{"compound": "monoclinic V3W6Mo2", "space_group": "C2/m", "method": "DFT-r2SCAN", "shear modulus of elasticity [GPa]": 120, "elastic modulus (E) [GPa]": 314}
{"compound": "orthorhombic RhGaGe", "space_group": "Ima2", "method": "DFT-r2SCAN", "shear modulus of elasticity [GPa]": 55.0, "elastic modulus (E) [GPa]": 147, "Poisson's ratio (μ)": 0.33, "theoretical density [g/cc]": 8.68, "bulk modulus [GPa]": 146, "A^U": 0.28}
{"compound": "tetragonal Y5MgCu4", "space_group": "P4/mmm", "method": "DFT-r2SCAN", "shear modulus of elasticity [GPa]": 31.9, "elastic modulus (E) [GPa]": 81.8, "Poisson's ratio (μ)": 0.28, "theoretical density [g/cc]": 5.40, "bulk modulus [GPa]": 62.4, "A^U": 0.17}
{"compound": "rhombohedral La3BiO6", "space_group": "R-3", "method": "DFT-r2SCAN", "shear modulus of elasticity [GPa]": 41, "elastic modulus (E) [GPa]": 110}
{"compound": "Ti4MoC5", "space_group": "P63/mmc", "method": "DFT-r2SCAN", "shear modulus of elasticity [GPa]": 208, "elastic modulus (E) [GPa]": 502}
{"compound": "Pr3RuO7", "space_group": "Amm2", "method": "DFT-r2SCAN", "shear modulus of elasticity [GPa]": 58.2, "elastic modulus (E) [GPa]": 149, "Poisson's ratio (μ)": 0.28, "theoretical density [g/cc]": 6.71, "bulk modulus [GPa]": 90.3, "A^U": 1.7}
{"compound": "tetragonal Sr2Ag4InGa3", "space_group": "P-4m2", "method": "DFT-r2SCAN", "shear modulus of elasticity [GPa]": 21.7, "elastic modulus (E) [GPa]": 58.0, "Poisson's ratio (μ)": 0.34, "theoretical density [g/cc]": 6.82, "bulk modulus [GPa]": 59.1, "A^U": 0.47}
{"compound": "tetragonal SrZrO3 (strontium zirconium trioxide)", "space_group": "P4/mbm", "method": "DFT-r2SCAN", "shear modulus of elasticity [GPa]": 97.8, "elastic modulus (E) [GPa]": 243, "Poisson's ratio (μ)": 0.24, "theoretical density [g/cc]": 5.40, "bulk modulus [GPa]": 155, "A^U": 0.14, "experiment": "SrZrO3 (Pnma): Poisson's ratio 0.25, density 5.45 g/cm³, bulk modulus 157 GPa (powder, quoted from McKnight et al. and Knight and Bull); SrZrO3 (perovskite, Pnma): Young's modulus 170 GPa"}
{"compound": "trigonal CoPt2", "space_group": "P-3m1", "method": "DFT-r2SCAN", "shear modulus of elasticity [GPa]": 91.9, "elastic modulus (E) [GPa]": 244, "Poisson's ratio (μ)": 0.33, "theoretical density [g/cc]": 17.6, "bulk modulus [GPa]": 231, "A^U": 1.0}
{"compound": "tetragonal PtSe", "space_group": "P4_2/mmc", "method": "DFT-r2SCAN", "shear modulus of elasticity [GPa]": 25.3, "elastic modulus (E) [GPa]": 70.9, "Poisson's ratio (μ)": 0.40, "theoretical density [g/cc]": 10.5, "bulk modulus [GPa]": 110, "A^U": 4.2}
{"compound": "hexagonal LaAuSb", "space_group": "P6_3/mmc", "method": "r2SCAN+rVV10", "shear modulus of elasticity [GPa]": 38.8, "elastic modulus (E) [GPa]": 99.0, "Poisson's ratio (μ)": 0.28, "theoretical density [g/cc]": 9.50, "bulk modulus [GPa]": 72.3, "A^U": 0.28}
{"compound": "orthorhombic CuTa2O6 (copper(II) tantalate)", "space_group": "Immm", "method": "r2SCAN+U", "shear modulus of elasticity [GPa]": 115, "elastic modulus (E) [GPa]": 290}
{"compound": "orthorhombic CuP4S3I", "space_group": "Cmce", "method": "r2SCAN+rVV10", "shear modulus of elasticity [GPa]": 9.5, "elastic modulus (E) [GPa]": 23.6, "Poisson's ratio (μ)": 0.24, "theoretical density [g/cc]": 3.14, "bulk modulus [GPa]": 15.1, "A^U": 0.72}
{"compound": "tetragonal YIr2Zn4", "space_group": "P4_2/mnm", "method": "DFT-r2SCAN", "shear modulus of elasticity [GPa]": 20.3, "elastic modulus (E) [GPa]": 57.8, "Poisson's ratio (μ)": 0.42, "theoretical density [g/cc]": 10.6, "bulk modulus [GPa]": 123, "A^U": 2.3}
{"compound": "hexagonal AuTi5N4", "space_group": "P6_3/mmc", "method": "DFT-r2SCAN", "shear modulus of elasticity [GPa]": 116, "elastic modulus (E) [GPa]": 300}
{"compound": "monoclinic CaLaY2Bi4", "space_group": "P2/m", "method": "r2SCAN+rVV10", "shear modulus of elasticity [GPa]": 22.0, "elastic modulus (E) [GPa]": 57.8, "Poisson's ratio (μ)": 0.31, "theoretical density [g/cc]": 7.47, "bulk modulus [GPa]": 51.3, "A^U": 3.4}
{"compound": "monoclinic Ag2Cu2TeO6", "space_group": "C2/m", "method": "DFT-r2SCAN", "shear modulus of elasticity [GPa]": 25.0, "elastic modulus (E) [GPa]": 65.4, "Poisson's ratio (μ)": 0.31, "theoretical density [g/cc]": 6.23, "bulk modulus [GPa]": 39.1, "A^U": 16}
{"compound": "tetragonal V2W2Ru", "space_group": "I4/mmm", "method": "DFT-r2SCAN", "shear modulus of elasticity [GPa]": 121, "elastic modulus (E) [GPa]": 318}
{"compound": "hexagonal Ca3Ge5", "space_group": "P-62m", "method": "DFT-r2SCAN", "shear modulus of elasticity [GPa]": 34.4, "elastic modulus (E) [GPa]": 82.5, "Poisson's ratio (μ)": 0.20, "theoretical density [g/cc]": 4.27, "bulk modulus [GPa]": 45.9, "A^U": 0.00}
{"compound": "hexagonal SmCuSi", "space_group": "P6_3/mmc", "method": "DFT-r2SCAN", "shear modulus of elasticity [GPa]": 53.8, "elastic modulus (E) [GPa]": 136, "Poisson's ratio (μ)": 0.27, "theoretical density [g/cc]": 6.85, "bulk modulus [GPa]": 94.4, "A^U": 1.0}
{"compound": "trigonal SbAs2I9", "space_group": "P3", "method": "r2SCAN+rVV10", "shear modulus of elasticity [GPa]": 7, "elastic modulus (E) [GPa]": 16}
{"compound": "orthorhombic Sr2CuAl", "space_group": "Amm2", "method": "DFT-r2SCAN", "shear modulus of elasticity [GPa]": 13.0, "elastic modulus (E) [GPa]": 34.1, "Poisson's ratio (μ)": 0.31, "theoretical density [g/cc]": 3.56, "bulk modulus [GPa]": 29.8, "A^U": 0.76}
{"compound": "triclinic C13H12N2O3", "space_group": "P-1", "method": "r2SCAN+rVV10", "shear modulus of elasticity [GPa]": 6.7, "elastic modulus (E) [GPa]": 17.5, "Poisson's ratio (μ)": 0.30, "theoretical density [g/cc]": 1.52, "bulk modulus [GPa]": 13.2, "A^U": 3.3}
{"compound": "orthorhombic VMoB3", "space_group": "Cmcm", "method": "DFT-r2SCAN", "shear modulus of elasticity [GPa]": 218, "elastic modulus (E) [GPa]": 528, "Poisson's ratio (μ)": 0.21, "theoretical density [g/cc]": 6.77, "bulk modulus [GPa]": 308, "A^U": 0.10}
{"compound": "La4ZnGa3", "space_group": "I4/mmm", "method": "DFT-r2SCAN", "shear modulus of elasticity [GPa]": 27.5, "elastic modulus (E) [GPa]": 70.5, "Poisson's ratio (μ)": 0.28, "theoretical density [g/cc]": 6.42, "bulk modulus [GPa]": 54.0, "A^U": 0.86}
{"compound": "TiRhSn", "space_group": "Cm", "method": "DFT-r2SCAN", "shear modulus of elasticity [GPa]": 59.5, "elastic modulus (E) [GPa]": 156, "Poisson's ratio (μ)": 0.31, "theoretical density [g/cc]": 8.06, "bulk modulus [GPa]": 136, "A^U": 0.28}
{"compound": "monoclinic MoO(HSO4)(SO4)", "space_group": "P2_1/c", "method": "r2SCAN+U+rVV10", "shear modulus of elasticity [GPa]": 27.7, "elastic modulus (E) [GPa]": 68.3, "Poisson's ratio (μ)": 0.23, "theoretical density [g/cc]": 3.28, "bulk modulus [GPa]": 37.5, "A^U": 2.1}
{"compound": "cubic Sn(SeO3)2 (stannic selenite)", "space_group": "Pa-3", "method": "DFT-r2SCAN", "shear modulus of elasticity [GPa]": 26.1, "elastic modulus (E) [GPa]": 64.6, "Poisson's ratio (μ)": 0.24, "theoretical density [g/cc]": 4.45, "bulk modulus [GPa]": 41.0, "A^U": 2.1, "experiment": "density 4.534 g/cm³ (α, cubic, single crystal, calculated from X-ray cell)"}
{"compound": "Ba2Pd7", "space_group": "R-3m", "method": "DFT-r2SCAN", "shear modulus of elasticity [GPa]": 34, "elastic modulus (E) [GPa]": 91}
{"compound": "AuCu3-type YIn3", "space_group": "Pm-3m", "method": "DFT (LDA)", "shear modulus of elasticity [GPa]": 32, "elastic modulus (E) [GPa]": 83}
{"compound": "tetragonal CsSc4Ir12Zn2Sn2", "space_group": "P4/mmm", "method": "DFT-r2SCAN", "shear modulus of elasticity [GPa]": 61, "elastic modulus (E) [GPa]": 151}
{"compound": "monoclinic La2NiSn3", "space_group": "Cm", "method": "DFT-r2SCAN", "shear modulus of elasticity [GPa]": 31.4, "elastic modulus (E) [GPa]": 81.4, "Poisson's ratio (μ)": 0.30, "theoretical density [g/cc]": 7.41, "bulk modulus [GPa]": 66.1, "A^U": 0.56}